DFT results

| compound | space group | system | method | result | observed |
|---|---|---|---|---|---|
| Cu3PSe4 | Pmn21 | substitutional antimony impurity at the selenium site (SbSe), 4b site (0.24, 0.66, 0.62), under growth conditions most favorable to the defect | r2SCAN with HSE06 band edges | defect formation energy at mid-gap 1.64 eV | - |
| Ir2Rh4Al3Ga3 | Pmmm | +2.4% uniaxial strain along [100] | r2SCAN | a 3.069 Å; lattice parameter b 5.927 Å; lattice parameter c 8.908 Å; ρ 11.13 g/cm^3; mean nearest-neighbor separation 2.592 Å; shortest Al–neighbor distance in the first coordination shell 2.589 Å | - |
| SrRhAl4 | Pmma | - | G0W0 from r2SCAN | G0W0 electron lifetime at 2 eV 13.63 fs; inelastic mean free path (IMFP) of 2 eV electrons from G₀W₀ 6.0 nm; inelastic mean free path (IMFP) of 5 eV electrons from G₀W₀ 1.1 nm; G0W0 quasiparticle lifetime of holes 2 eV below the Fermi level 6.1 fs; hole λ_inel (2 eV, G₀W₀) 2.0 nm | - |
| BaPdAgAu | R3m | - | r2SCAN | Fermi-level DOS including spin-orbit effects 0.40 per eV per atom | - |
| MoPt2Ge3 | Pmc21 | neutral vacancy on the platinum sublattice (VPt) (10-fold site), 24 atoms/cell | r2SCAN | mean outward relaxation of the nearest neighbours around the defect -0.052 Å; greatest distance moved by any host atom 0.143 Å | - |
| Rb3K2CuAsP | R-3m | R-3m order with 100% unlike pairs | HSE06 | E_form -0.33 eV/atom | - |
| Cs5AuI4 | C2/m | - | r2SCAN+rVV10 | interband spacing to the next-higher band at the electron band edge 0.42 eV; minimum splitting between the top two valence bands near the VBM 0.54 eV; minimum eigenvalue of the hole effective-mass tensor 2.11 m₀; effective hole mass mh* along the direction of largest mass 15.75 m₀; energy separation between the VBM and the opposite-spin valence band edge 0.00 eV; energy separation to the next band at the valence band maximum 0.70 eV | - |
| Sr5Nb4O15 | P-3c1 | - | HSE06+D3 | theoretical Eg (direct) 4.55 eV | optical gap = 4.04 eV (at an unstated temperature, from the onset of diffuse reflectance, on a powder) |